First-principles data

At the rev-vdW-DF2 level, NaGaSe2 (space group Ibam) shows a heat of formation of -0.8 eV atom⁻¹.
According to r²SCAN+rVV10, Ba3Sc2Bi4 (space group C2/m) has an elastic stiffness constant C11 of 37.2 GPa, an elastic stiffness constant C12 of 23.2 GPa, an elastic stiffness constant C13 of 16.0 GPa, an elastic stiffness constant C22 of 51.2 GPa, an elastic stiffness constant C23 of 13.8 GPa and an elastic stiffness constant C33 of 50.8 GPa.
At the r2SCAN level, Ba2Cu3EuO7 (space group Pmmm, no. 47) shows an average Bader charge of Ba of 1.56 e, an average Bader charge of Eu of 2.05 e, an average Bader charge of Cu of 1.11 e and an average Bader charge of O of -1.22 e.
According to r2SCAN, Ni3Pd13 (space group Amm2, no. 38) has an electronic density of states at the Fermi level N(E_F) of 0.86 per eV per atom.
At the r2SCAN level, Sr3Sn4 (space group Immm) shows a plasma energy of 3.19 eV, a root mean square (RMS) electron velocity on the Fermi surface of 5.68 ×10⁵ m/s, a resistivity–mean free path product (ρλ) of 28.5 ×10⁻¹⁶ Ω m², an ω_p,min of 2.29 eV, a maximum plasma frequency of 4.10 eV and a ρ_0λ along the best axis of 18.1 ×10⁻¹⁶ Ω m².
According to HSE06, FeO6Sr2Ta (space group Fm-3m, no. 225) (remark: not the ground state) has a calculated E_gap of 2.9 eV. Experimentally, FeO6Sr2Ta (alloy, Pnma) has a band gap of 2.08 eV (nanostructure, diffuse reflectance).
At the HLE17 level, SnZn3S2Se2 (space group Cmm2) shows a hole effective mass m_h* harmonically averaged over directions of 0.907 m_e.
At the r²SCAN with HSE06 band edges level, C at the O position (C_O) in La2MoO6 (space group I41/acd, no. 142) (site 32g at 0.17 0.08 0.84, in the growth that favours it most) shows a defect formation energy at the valence band maximum (q = +4) of -2.27 eV, a defect formation energy at the valence band maximum (q = +3) of -1.22 eV, a defect formation energy at the valence band maximum (q = +1) of 1.39 eV and a defect formation energy at the valence band maximum (q = 0) of 3.37 eV.
At the LDA level, InPt5 (space group P-62m, no. 189) shows a heat of formation of -0.2 eV atom⁻¹.
According to vdW-DF-C09, the (100) surface of SrZnAsF (space group P4/nmm) (8.1 Å film) has a surface IP of 3.5 eV.
According to r²SCAN+U, H4Mn7O24P6 (space group P-1, no. 2) has a mass density of 3.51 g/cm3 and a decomposition energy (negative if stable) of -3 meV/atom.
At the r²SCAN+rVV10 with HSE06 band edges level, an InSe(0001) (P63/mmc)/tetragonal Dy2O2Te(102) heterostructure (remark: 4f levels left out) shows a valence band offset E_v(film) − E_v(substrate) of -1.31 eV and a conduction band offset E_c(film) − E_c(substrate) of -1.86 eV.